Calculated properties

crystal & space group & functional & result & lab value \\
\hline
CaCdGe & P-62m & DFT-r2SCAN & energy above the hull (EAH) 0.0 meV atom⁻¹; cohesive energy of the solid 2.92 eV atom⁻¹; total density of states (TDOS) at EF 0.04 per eV per atom; bare electronic specific heat coefficient γ 0.30 mJ/(mol K²); mass density 5.43 g/cc & - \\
gibbsite aluminum hydroxide (Al(OH)3) & - & r2SCAN+rVV10 & constant-volume heat capacity at 50 K 4.9 J/(mol K); constant-volume heat capacity at 100 K 20.3 J/(mol K); constant-volume heat capacity at 200 K 57.4 J/(mol K); constant-volume heat capacity at 298 K 85.4 J/(mol K); constant-volume heat capacity at 600 K 125.3 J/(mol K); constant-volume heat capacity at 1000 K 143.5 J/(mol K) & heat capacity = 93.1 J/(mol K) (298.15 K, calorimetry) \\
chalcopyrite CuGaS2 & I-42d & DFT-r2SCAN & αV/3 (300 K) 8.720 ×10⁻⁶ K⁻¹; mode-averaged Grüneisen parameter at T = 300 K 1.130; Cp at 300 K 90.36 J/(mol K); S at 298.15 K 117.56 J/(mol K) & linear thermal expansion coefficient = 7.7 10⁻⁶/K, heat capacity = 89.2 J/(mol K) (single crystal) \\
perovskite YRuO3 & - & DFT-r2SCAN & constant-volume heat capacity at 50 K 12.5 J/(mol K); constant-volume heat capacity at 100 K 38.0 J/(mol K); constant-volume heat capacity at 200 K 76.5 J/(mol K); constant-volume heat capacity at 298 K 96.5 J/(mol K); constant-volume heat capacity at 600 K 116.5 J/(mol K); constant-volume heat capacity at 1000 K 121.5 J/(mol K) & - \\